Calculated properties

We ran r²SCAN on La3NiPt8 (Cm) and found that its average net Bader charge per La atom is 1.61 e, its average net Bader charge per Ni atom is 0.16 e and its average net Bader charge per Pt atom is -0.62 e.
We ran GAM on Zr2ReRh (P4/mmm) (on the lattice of Zr2FeRh) (remark: doubtful) and found that its average vF is 3.961 10⁵ m/s.
We ran r²SCAN on Mg2IrAu (P4/mmm) and found that its wavelength of the dip in reflectivity is 460 nm and its reflectance R(λ_dip) is 52 %.
When Bi3Te2Se2 (C2/m) is calculated with r2SCAN+rVV10, the abs. cross section per particle volume (small sphere in water, 400–700 nm) is 8.0 μm²/μm³ and the abs. cross section per particle volume (small sphere in water, 700–1350 nm) is 4.9 μm²/μm³.
When Ag4ScF7 (C2/m) is calculated with r²SCAN, the formation energy from the elements is -2.1 eV atom⁻¹.
When CrAsTe (Pca21) (at 300 K) is calculated with r²SCAN, the size of cubic forces relative to harmonic forces in per cent for classical thermal motion is 15, the Γ_4ph as a percentage of Γ_total for heat-carrying phonons is 4 and the percentage of κ_lat carried by phonon coherences is 0.00.
We ran r2SCAN with HSE06 band edges on S_F in tetragonal yttrium oxyfluoride (P4/nmm) and found that its ε(3+/2+) − Ev is 0.12 eV, its Ec − ε(3+/2+) is 6.52 eV, its ε(2+/+) − Ev is 0.84 eV, its Ec − ε(2+/+) is 5.79 eV, its ε(+/-) − Ev is 2.03 eV and its Ec − ε(+/-) is 4.61 eV.
When electron transport in ullmannite-type BiIrS is calculated with r2SCAN with spin–orbit coupling (remark: The undoped crystal's own electrons and holes change the coefficient by 10 μV/K or more up to 10¹⁸ per cm³ at 600 K and up to 10¹⁹ at 900 K, and the second set's often at heavier doping and lower temperature too. Those values hang on the gap, and on giving electrons and holes the same relaxation time. r2SCAN usually makes a gap too narrow. HSE06 gives these bands a gap of 1.20 eV), the (S²σ/τ)_max at T = 300 K subject to abs(S) ≥ 100 μV/K is 18 ×10¹⁰ W/(m K² s).
We ran r²SCAN on FeCo2Ni (Fm-3m) and found that its elastic shear modulus is 87 GPa and its modulus of elasticity in tension is 227 GPa.
We ran r2SCAN+U on Mg6FeO8 (Fm-3m) and found that its average volume per atom is 10 Å³/atom.
We ran r²SCAN on Y2NiRh (P21/m) and found that its interband part of Im ε(ω) at a photon energy of 0.5 eV is 28, its interband part of Im ε(ω) at a photon energy of 0.75 eV is 16, its interband part of Im ε(ω) at a photon energy of 1 eV is 27, its interband part of Im ε(ω) at a photon energy of 1.25 eV is 30, its interband part of Im ε(ω) at a photon energy of 1.5 eV is 29 and its interband part of Im ε(ω) at a photon energy of 2 eV is 24.
When SrCuSi4O10 (P4/ncc) is calculated with r2SCAN+U, the net spin moment is 0.1 Bohr magnetons per atom.
We ran r²SCAN on Sc6ZnP2Se3 (C2/m) and found that its bulk modulus K is 87 GPa.
When P_Si in Al2SiO5 glass is calculated with HSE06 (remark: this method failed its lab check; a learned potential made the glass; HSE06 spreads holes too much in silica), the σ of ε(+1/0) − E_VBM over sites is 0.51 eV, the σ of ε(0/-1) − E_VBM over sites is 0.56 eV and the σ of ε(+1/-1) − E_VBM over sites is 0.35 eV.
We ran r²SCAN on Ca5YPd6 (Cmmm) and found that its optical reflectivity R at 450 nm is 44 %, its optical reflectivity R at 550 nm is 66 %, its optical reflectivity R at 633 nm is 72 % and its optical reflectivity R at 650 nm is 74 %.
We ran r²SCAN on LaZnGeF (P4/nmm) and found that its shortest Zn–Ge bond length is 2.58 Å and its shortest La–F bond length is 2.59 Å.
When Mn3Te4 (P-43m) is calculated with r²SCAN, the average volume per atom is 33 Å³/atom.
We ran BEEF-vdW on Mg8Pt4Pd2ZnAu (P2/m) and found that its average volume per atom is 17 Å³/atom.
When CH7N7O4 (Pc) (+1.5% biaxial strain in the (001) plane) is calculated with HSE06+D3, the calculated bandgap energy is 3.9 eV.
We ran r2SCAN with spin–orbit coupling on electrons in zinc-blende AlP (F-43m) and found that its Seebeck coefficient (1e+18 cm⁻³ doping, 600 K) is -550 μV/K, its Seebeck coefficient (1e+19 cm⁻³ doping, 600 K) is -353 μV/K, its Seebeck coefficient (1e+20 cm⁻³ doping, 600 K) is -170 μV/K and its Seebeck coefficient (1e+21 cm⁻³ doping, 600 K) is -56 μV/K.
When gamma-tristrontium tungstate is calculated with MPB, on r2SCAN with the gap of HSE06, the min. wavelength for anomalous dispersion (negative β2) in a waveguide is 655 nm.
When NaCe3GeS7 (P63) is calculated with r²SCAN, the shortest Ge–S bond length is 2.19 Å, the shortest Na–S bond length is 2.75 Å and the shortest Ce–S bond length is 2.91 Å.
When Sc2Rh5ZnSi2 (P4/mbm) is calculated with r²SCAN, the electric field gradient (EFG) Vzz at scandium nuclei is -2.43 ×10²¹ V/m², the scandium electric field gradient (EFG) asymmetry parameter is 0.15, the absolute value of the nuclear quadrupole coupling constant of scandium is 12.9 MHz, the Sc NQR frequency ν_NQR (highest line) is 2.77 MHz, the electric field gradient (EFG) Vzz at zinc nuclei is 0.74 ×10²¹ V/m² and the zinc electric field gradient (EFG) asymmetry parameter is 0.00.
We ran r2SCAN with spin–orbit coupling on Fe3Co (P4/nmm) and found that its MCA constant is -0.018 MJ/m³, its MCA energy is -0.0013 meV per magnetic atom and its magnetization due to electron spin is 2.51 T. As measured, Fe3Co (phase not stated) has a saturation magnetisation of 2.504 T (298 K).
When C2/c MgGeO3 (110) on top of C2/m Al2O3 (100) is calculated with r2SCAN+rVV10, the W_sep is 0.68 J m⁻², the shortest interatomic distance across the interface is 1.87 Å and the interface dipole Δ is 0.17 eV.
When SrBe(OH)4 (I41/acd) is calculated with r²SCAN, the 2p-projected electron count per O site in the occupied bands is 5.1, the barycentre of the filled part of the O 2p band referenced to the valence band edge Ev is -2.09 eV, the 1s-projected electron count per H site in the occupied bands is 0.3 and the barycentre of the filled part of the H 1s band referenced to the valence band edge Ev is -5.15 eV.
We ran QSGW with the vertex on Zn3P2S8 (P-4n2) (on the r2SCAN structure) and found that its calculated min. direct gap is 4.39 eV. Measurements on it find a band gap of 3.12 eV (optical).
When K2Pb2TeS2 (C2/m) is calculated with r2SCAN+rVV10 shifted to the HSE06 gap, the refractive index at 589 nm at 33° to the c axis is 2.46, the b-axis refractive index at 589 nm is 2.56 and the n (λ = 589 nm, E at 55° to a) is 4.62.
When InClF2 (P42/mnm) is calculated with r²SCAN, the conduction-band effective mass parallel to the ab plane is 0.48 m₀ and the electron mass parallel to the c-axis is 0.41 m₀.
We ran HSE06 on substitutional vanadium on the magnesium site in magnesium nitride (Ia-3) (remark: further charges may be stable) and found that its ε(3+/2+) − Ev is 1.04 eV, its Ec − ε(3+/2+) is 1.72 eV, its ε(2+/+) − Ev is 1.62 eV and its Ec − ε(2+/+) is 1.13 eV.
When hole carriers in Sr2BiAlS5 (Cmc21) is calculated with r2SCAN with spin–orbit coupling, the Seebeck coefficient (1e+18 cm⁻³ doping, 300 K) is 606 μV/K, the Seebeck coefficient (1e+19 cm⁻³ doping, 300 K) is 409 μV/K, the Seebeck coefficient (1e+20 cm⁻³ doping, 300 K) is 220 μV/K and the Seebeck coefficient (1e+21 cm⁻³ doping, 300 K) is 72 μV/K.
When the (001) surface of Ca2AlSbO6 (P21/c) (ending in Ca2O2 over 2 O, from the bulk band edges) is calculated with HSE06, the surface ionization potential (IP) is 5.5 eV.